First-principles data

Task: estimate the HSE06 result for a (010) slab of Ca₂GaGeAs (P2₁/m, #11) (8.3 Å thick layer).
Answer: theoretical lowest direct band-gap energy E_dir 0.345 eV

Task: estimate the SCAN+rVV10 result for Pb3CdS2Se2 (R3m) (-1.5% uniaxial strain along [11-20]).
Answer: theoretical lowest direct band-gap energy E_dir 0.787 eV

Q: What does HSE06+D3 give for HgCl₂ (mercuric chloride) (Fm3̄m, #225)?
A: The theoretical lowest direct band-gap energy E_dir is 2.242 eV.
Experiment gives HgCl2 (Pnma) a band gap of 4.4 eV.

Task: estimate the HSE06+D3(BJ) result for t-selenium (-3% (101̄0) biaxial strain, out-of-plane dimension fixed).
Answer: theoretical lowest direct band-gap energy E_dir 2.019 eV
Measurements on unstrained Se (P3221) find a smallest direct gap of 1.95 eV (at an unstated temperature).

Q: What does r²SCAN+D3(BJ)-ATM give for CaCdV₂O₇ (C2, #5)?
A: The theoretical lowest direct band-gap energy E_dir is 3.405 eV.

Task: estimate the HSE06 result for RbLiZnS₂ (C2/c, #15) (+1.5% isotropic strain within the (100) plane).
Answer: theoretical lowest direct band-gap energy E_dir 3.727 eV

Task: estimate the PBE0 result for LaAgOS (lanthanum silver oxysulfide) (Cmme, #67) (same cell size and shape as LaAuOS).
Answer: theoretical lowest direct band-gap energy E_dir 3.395 eV

Q: What does PBE0 give for Cd₅ZnSe₃Te₃ (P3m1, #156)?
A: The theoretical lowest direct band-gap energy E_dir is 1.715 eV.

Task: estimate the HSE06 result for Zn₄AlGaO₇ (P6₃/mmc, #194) (+1.5% isotropic strain within the (0001) plane).
Answer: theoretical lowest direct band-gap energy E_dir 3.043 eV

Q: What does HSE06 give for Cd₂SnSiP₄ (I4̄2m, #121) (same cell size and shape as Cd₂SnSiAs₄)?
A: The theoretical lowest direct band-gap energy E_dir is 0.420 eV.

Q: What does evGW0@r²SCAN give for CSe₂ (carbon diselenide) (P4₂/mnm, #136)?
A: The theoretical lowest direct band-gap energy E_dir is 4.456 eV.

Task: estimate the optB88-vdW result for C₈H₁₂O₄ (P1̄, #2) (at a pressure of 6 GPa).
Answer: theoretical lowest direct band-gap energy E_dir 3.117 eV